DFT results

[r2SCAN+SOC] tetragonal FeNi2GaN (space group P4/mmm): μ₀M_spin = 0.48 T
[r2SCAN+rVV10] CaSbAs (space group Cmcm): density of states at the Fermi level with spin-orbit coupling = 0.32 per eV per atom
[DFT-r2SCAN] orthorhombic FeNi2 (space group Cmmm): rigidity modulus = 89 GPa, Young's modulus E = 233 GPa
[DFT-r2SCAN] monoclinic Sr2GaAl2 (space group C2/m): electric field gradient Vzz at Ga = 5.84 ×10²¹ V/m², EFG asymmetry parameter η at the Ga site = 0.64, absolute value of eQV_zz/h at the gallium nucleus = 24.1 MHz, highest ν_NQR(Ga) = 12.9 MHz
[r2SCAN+rVV10 with HSE06 band edges] orthorhombic Cs2CdSn3Se8 (space group P212121), Sn_{Cd}, in the growth limit that most favours this defect: formation energy (charge +2, Fermi level at VBM) = -1.96 eV, formation energy (charge 0, Fermi level at VBM) = 0.56 eV
[r2SCAN+SOC] YPdAs (space group Pnma), electrons (remark: The undoped crystal's own electrons and holes change the coefficient by 10 μV/K or more up to 10¹⁹ per cm³ at 300 K, up to 10²⁰ at 600 K and up to 10²⁰ at 900 K, and the second set's often at heavier doping and lower temperature too. Those values hang on the gap, and on giving electrons and holes the same relaxation time. r2SCAN can close a real gap. HSE06 gives these bands a gap of 0.02 eV): S (300 K, doping 1e+18 cm⁻³) = -1 uV/K, S (300 K, doping 1e+19 cm⁻³) = -72 uV/K, S (300 K, doping 1e+20 cm⁻³) = -128 uV/K, S (300 K, doping 1e+21 cm⁻³) = -49 uV/K
[DFT-r2SCAN] monoclinic Sc6As2PTe3 (space group C2/m): ρ × λ (worst axis) = 55.3 ×10⁻¹⁶ Ω m²
[PBE0] ferroelectric orthorhombic HfO2, Y_{Hf} (remark: the host may rearrange around Y_Hf(+1)): (+1/0) defect level above the top of the valence band = 0.83 eV
[r2SCAN+U+rVV10] monoclinic Mo7TeBr16Cl8 (space group Cm): bulk modulus K = 14 GPa
[r2SCAN+U] monoclinic Ba3Sn2MoO9 (space group C2/m): root-mean-square displacement of Ba along one axis at 298 K = 0.074 Å, root-mean-square displacement of Sn along one axis at 298 K = 0.050 Å, root-mean-square displacement of Mo along one axis at 298 K = 0.051 Å, root-mean-square displacement of O along one axis at 298 K = 0.088 Å
[DFT (LDA)] tetragonal LaCuIrGe2 (space group I-4m2), (100) facet, film thickness 4.2 Å: density of states within about 0.2 eV of the Fermi energy = 0.684 states/eV per atom
[DFT-r2SCAN] tetragonal MnFeIr6 (space group P4/mmm): total magnetic moment per atom = 0.1 μ_B/atom
[r2SCAN+rVV10] rhombohedral Li2TcI6 (space group R-3): total magnetic moment per atom = 0.0 μ_B/atom
[DFT-HSE06] tetragonal RbCdClF2 (space group P4mm): calculated E_gap = 5.0 eV
[DFT-r2SCAN] cubic La4Pb3 (space group I-43d): volume = 35 Å³/atom; vs experiment: volume = 33.81 Å³/atom (diffraction)
[DFT-r2SCAN] tetragonal Cr2AlB2 (space group P4/mbm): unscreened intraband plasma energy = 3.42 eV, minimum unscreened ħω_p over polarizations = 2.11 eV, lowest bulk plasmon energy = 23.88 eV, percentage of solar radiation absorbed by an opaque slab = 47 %, T_lum (film thickness 10 nm) = 17 %, hyperbolic spectral bandwidth Δ(ħω) = 0.00 eV
[r2SCAN+rVV10] Cs4AgAuI2 (space group P2/m): energy above the convex hull = 119 meV atom⁻¹, atomization energy per atom = 2.49 eV atom⁻¹, theoretical density = 4.30 g/cm^3, formation energy with SOC = -0.843 eV atom⁻¹
[DFT-HSE06] a-AlHfO (atomic ratio Al:Hf:O = 25:12.5:62.5), Co_{Hf}, mean value for the sites sampled (remark: this method missed its lab check; a learned potential made the glass): vertical (Franck–Condon) -3 → -2 transition level above the VBM = 3.99 eV, vertical charge transition level below the CBM, charge -3 to -2 = 1.74 eV
[DFT (LDA)] rhombohedral CaYIrRh3 (space group R3m), applied [0001]–[1-100] shear of +2.4%: calculated E_gap = 0.0 eV
[LAK] tetragonal SrCaCr2O8 (space group I-4m2): calculated lowest direct bandgap = 2.481 eV
[r2SCAN with the coupling to phonons] trigonal In2S (space group P-3m1): electronic heat capacity coefficient calculated with r2SCAN, after any correction for spin-orbit interaction = 4.01 mJ/(mol K²)
[r2SCAN+rVV10] monoclinic TaWSe4 (space group Pm): electric field gradient Vzz at Ta = -16.6 ×10²¹ V/m², EFG asymmetry parameter η at the Ta site = 0.15, absolute value of eQV_zz/h at the tantalum nucleus = 1274 MHz, highest ν_NQR(Ta) = 272 MHz, electric field gradient Vzz at W = -15.9 ×10²¹ V/m², EFG asymmetry parameter η at the W site = 0.15
[r2SCAN, with independent particles] cubic Fe7Ni (space group Im-3m): film k at 193 nm = 1.65, n (film, λ = 193 nm) = 0.91, thickness needed to block 193 nm light to OD 3 = 69 nm
[DFT-r2SCAN] trigonal LiPdAlF6 (space group P-31c): root-mean-square displacement of Li along one axis at 0 K = 0.084 Å, root-mean-square displacement of Pd along one axis at 0 K = 0.035 Å, root-mean-square displacement of Al along one axis at 0 K = 0.044 Å, root-mean-square displacement of F along one axis at 0 K = 0.060 Å